First-principles data

| crystal | space group | case | method | remark | result | measured |
|---|---|---|---|---|---|---|
| tephroite (dimanganese silicate) | - | at 300 K | r2SCAN+U | - | median phonon mean free path for heat conduction 23 nm; κ-weighted median phonon speed 3.3 km/s; median phonon lifetime (heat-carrying modes) 6.1 ps | - |
| (11-20)-oriented monoclinic ZnBeS2 surface | Cm | 5.4 Å film | HSEsol | - | surface IP 6.96 eV | - |
| monoclinic Hg2Fr2F7 | C2/m | - | DFT-r2SCAN | - | C_abs/V of a small sphere in water (400–700 nm) 2.2 μm²/μm³; C_abs/V of a small sphere in water (700–1350 nm) 15 μm²/μm³ | - |
| CdZnSe2 | I-42d | - | GW (G₀W₀@r2SCAN) | - | calculated band-gap energy 2.12 eV | CdZnSe2 (alloy, F-43m): band gap 2.1 eV (experimental value quoted from Adachi's 2009 compilation) |
| tetragonal ordered Sr3Sn0.5Si0.5O | P4/mmm | on the lattice of Ca6SnSiO2 | SevenNet-l3i5 (machine-learned potential) | - | K_0 130 GPa | - |
| monoclinic Zn7Au4Ba3 | C2/m | - | DFT-r2SCAN | - | worst-axis ρ_0λ 33.2 ×10⁻¹⁶ Ω m² | - |
| tetragonal PaLaN2Te | I4mm | - | DFT-r2SCAN | - | formation energy relative to the convex hull 0.0 meV atom⁻¹; cohesive energy 6.38 eV per atom; mass per unit volume 8.25 g/cm^3; energy of formation including the spin-orbit interaction -1.962 eV per atom | - |
| ZrTi2SnS8 | P3m1 | - | r2SCAN+rVV10 | - | calculated minimum direct band gap 0.758 eV | - |
| orthorhombic Sr7GeN6 | Pbcn | point defect N_i | DFT-HSE06 | further charges may be stable | (+3/+1) transition level above the valence band 0.13 eV; (+3/+1) transition level below the conduction band 2.02 eV; (+1/0) donor level above the valence band 1.35 eV; (+1/0) donor level below the conduction band 0.80 eV | - |
| rhombohedral ULa3Rb4Te8 | R-3m | - | r2SCAN+rVV10 | - | density of states effective mass for electrons 0.52 mₑ; effective density of states at the conduction band edge at 300 K 9.3e+18 cm⁻³; spacing of the two lowest conduction bands in the spin channel of the CBM 0.02 eV; energy of the opposite-spin conduction band minimum above the CBM 0.12 eV; m_h* 19 mₑ; density of states effective mass of holes 7.2 mₑ | - |
| Mo (110) in contact with MgSiN2 (010) | - | - | r2SCAN+rVV10 | this method failed its lab check | separation work 2.42 J m-2; W_adh (upper limit 2 × metal surface energy) 2.42 J m-2; contact angle 106 degrees | - |
| LuPt3B | P4mm | - | r2SCAN+D3(BJ)-ATM | - | N(E) within ~0.2 eV of E_F 0.175 states/eV per atom | - |
| MgRh2IrO6 | R3 | at 600 K | DFT-r2SCAN | - | intragrain lattice thermal conductivity along a for a grain size of 100 nm 6.2 W m⁻¹ K⁻¹; lattice contribution to the thermal conductivity along b within one grain of size 100 nm 6.2 W m⁻¹ K⁻¹; κ_L ∥ c (within one 100 nm grain) 5.8 W m⁻¹ K⁻¹ | - |
| orthorhombic In3Co2La8 | Pmn2_1 | - | DFT-r2SCAN | - | calculated band-gap energy 0.00 eV | - |
| HfCoPtZn | F-43m | - | DFT-r2SCAN | metallic, and in good metals electrons carry most of the heat | bulk-to-shear modulus ratio 2.80; longitudinal sound velocity 4.35 km/s; shear-wave speed c_s 2.14 km/s; average elastic wave velocity v_m 2.40 km/s; Θ_D 289 K; κ_L,min 0.79 W m⁻¹ K⁻¹ | - |
| orthorhombic aluminum orthotantalate | Pnc2 | at 300 K | DFT-r2SCAN | - | intragrain lattice thermal conductivity along a for a grain size of 100 nm 5.7 W m⁻¹ K⁻¹; lattice contribution to the thermal conductivity along b within one grain of size 100 nm 5.2 W m⁻¹ K⁻¹; κ_L ∥ c (within one 100 nm grain) 4.2 W m⁻¹ K⁻¹ | - |
| monoclinic VZrHf2Se8 | P2/m | point defect Vac_Hf⁰ (site 2 of 2), 24-atom cell | vdW-DF | - | N(E) within ~0.4 eV of E_F 0.445 states/eV per atom; degree of spin polarisation around E_F 52.96 %; M_tot per cell 2.176 Bohr magnetons; maximum local spin moment 1.359 Bohr magnetons | - |
| alpha-lead(II) orthovanadate | - | - | GW (G₀W₀@r2SCAN) | - | calculated minimum vertical gap between the valence and conduction bands 4.60 eV; Z_VBM 0.76; QP renormalization factor Z_CBM 0.74; calculated band-gap energy (incl. SOC) 4.43 eV; calculated E_g^dir (with SOC) 4.49 eV | - |
| Ti2AgAl | P4/mmm | - | DFT-r2SCAN | - | mean Bader effective charge Q_B of Ti 0.96 e; mean Bader effective charge Q_B of Ag -1.73 e; mean Bader effective charge Q_B of Al -0.18 e | - |
| (010)-oriented orthorhombic K2GeAs2 surface | Ibam | - | r2SCAN+rVV10 | - | surface IP 2.99 eV | - |
| Lu5ScWO12 | P1 | - | PET-OMAD-S (machine-learned potential) | - | lowest zone-center optical phonon frequency (negative if imaginary) 68.11 cm^-1 | - |
| orthorhombic VSn3Sr4O12 | Fmmm | - | r2SCAN+U | - | enthalpy of formation -2.62 eV per atom | - |
| orthorhombic GaLi3Cs2O4 | Ibam | at 300 K | DFT-r2SCAN | - | third- to second-order force ratio F_3/F_2 in percent at classical thermal displacements 23; Γ_4ph as a percentage of Γ_total for heat-carrying phonons 14; percentage of κ_lat carried by phonon coherences 14 | - |
| TiPt3/6H-SiC (000-1) interface | - | - | DFT-r2SCAN | - | interface energy per unit area 0.96 J m-2 | - |